Calculated properties

formula  symmetry  system  theory  remark  volume per atom [Å^3/atom]  measured
VWZn  No. 156  (11$\bar{2}$0) biaxial strain, ε = +2%  SevenNet-0 (machine-learned potential)  -  15  -
Sc$_{2}$ZnGa  No. 225  -  SOGGA  -  18  -
lead(IV) sulfide (PbS$_{2}$)  No. 164  -  HSE06+D3  -  23  -
WMo$_{2}$S$_{2}$Se$_{4}$  No. 8  +2.4% [010] uniaxial strain  optB88-vdW  -  21  -
dihafnium silicide (Hf$_{2}$Si)  No. 140  -  optB88-vdW  -  19  -
GdY$_{2}$As$_{3}$  No. 164  -  r2SCAN  -  25  -
Ba₂NiRhIn₄  No. 38  -  r2SCAN  -  26  -
Ti$_{4}$Mo$_{5}$  No. 139  -  PET-MAD-S 1.6 (machine-learned potential)  -  16  -
Pd$_{4}$GeAs  No. 62  -  r2SCAN  -  15  -
B2 cesium auride  -  -  r2SCAN+D4  -  38  volume 38.71 Å³/atom (diffraction)
CdAl$_{4}$Sb$_{4}$S  No. 160  -  r2SCAN  -  29  -
Sc$_{2}$NbNi$_{9}$  No. 123  -  r2SCAN  -  12  -
La2Zn6Ga3  P-62m  -  r2SCAN  -  20  -
Sr$_{4}$InSi$_{3}$  No. 25  -  MACE-MPA-0 (machine-learned potential)  -  30  -
CsNaMoCl$_{6}$  No. 149  (0001) biaxial strain, ε = +2.4%  PBEsol  -  34  -
Ba9Sn5Br16  Pmn21  -  r2SCAN  -  34  -
TiSbO$_{2}$  No. 36  -  r2SCAN+U+rVV10  -  15  -
CuC4N10H10Br2  P-1  -  r2SCAN+rVV10  -  11  volume 11.06 Å³/atom (295 K, diffraction)
VZnCd2  P4/mmm  -  PET-OMat-S (machine-learned potential)  -  18  -
CrMn2Si6  C222  -  r2SCAN  -  12  -
CdGeTeO$_{6}$  No. 149  -  SevenNet-l3i5+D3(BJ) (machine-learned potential)  -  12  -
chalcopyrite cadmium silicon arsenide  -  -  SCAN  -  24  -
W2C  Pbcn  -  r2SCAN  -  12  -
Hf5CoZn4  P4/mmm  -  HSE06  -  17  -
U$_{2}$Hf  No. 191  -  r2SCAN  -  20  -
Zr$_{2}$MoAu  No. 225  -  BEEF-vdW  -  19  -
Sr$_{2}$CdI$_{6}$  No. 162  -  HSE06+D3  -  44  -
BaThSb$_{2}$  No. 166  -  r2SCAN  -  38  -
ZnGa$_{2}$TeO$_{6}$  No. 15  -  r2SCAN  -  12  -
ordered Sn$_{0.4}$Si$_{0.2}$Ge$_{0.4}$  No. 8  -  PBEsol  -  27  -
La$_{2}$YAlO$_{6}$  No. 87  -  MACE-MPA-0 (machine-learned potential)  -  13  -
Pb2Zn2S3Te  Amm2  at 3 GPa  CHGNet 0.3.0 (machine-learned potential)  doubtful: it relaxed to a cell whose proportions differ from the given one's by over 8%  26  -